a hybrid's calculation of manganese's light (HSE06 ΔSCF on r2SCAN+U's structure, scaled to measurement) run on Ba2MgB6O12 (R-3, #148) finished: Mn²⁺ photoluminescence (PL) energy = 2.03 eV